Simulation summary

According to SevenNet-0 (machine-learned potential), Ti4PtAg (space group Cmmm) has a bulk modulus B of 146 GPa.
According to DFT (r2SCAN), LaIrGeSi (space group Cmcm) has a bulk modulus B of 120 GPa.
At the DFT (r2SCAN) level, CaIr (space group P63/mmc) shows a bulk modulus B of 85 GPa.
At the DFT (r2SCAN) level, Sr2GeO4 (space group I4/mmm) shows a bulk modulus B of 133 GPa.
According to MACE-MPA-0 (machine-learned potential), Pb2Zn2S3Te (space group Pm) has a bulk modulus B of 38 GPa.
According to DFT (r2SCAN), CaGe2O5 (space group Pbam) has a bulk modulus B of 167 GPa.
At the DFT (r2SCAN) level, HfPt5Au2 (space group I4/mmm) shows a bulk modulus B of 214 GPa.
At the DFT (r2SCAN) level, AuZnAl4 (space group P4/mmm) shows a bulk modulus B of 99 GPa.
According to r2SCAN+rVV10, trigonal Te (space group P3121) has a bulk modulus B of 25 GPa. Experiment gives it a bulk modulus of 23 GPa (298 K, isothermal).
At the DFT-PBEsol level, MgGeN2 (space group I-42d) shows a bulk modulus B of 157 GPa.
At the DFT (r2SCAN) level, defect chalcopyrite MnGa2Se4 shows a bulk modulus B of 39 GPa. In the lab, MnGa2Se4 (I-4) shows a bulk modulus of 44 GPa (low-pressure tetragonal phase, high-pressure X-ray diffraction).
According to DFT (r2SCAN), VMo3 (space group Fm-3m) has a bulk modulus B of 258 GPa.